Simulation summary

tetragonal zirconium dihydride, -1.2% [100] uniaxial strain / PET-OMAD-S (machine-learned potential) / volume 9 Å³/atom; vs expt.: unstrained ZrH2 (I4/mmm): volume 9.25 Å³/atom (diffraction)